* YbVO4 (space group F-43m): the Hubbard-I limit (on PBEsol, with multiplets scaled to measurement) valency of the f-element ion within the Hubbard-I approximation 3, VB → f electron transfer energy in the Hubbard-I limit 4.2 eV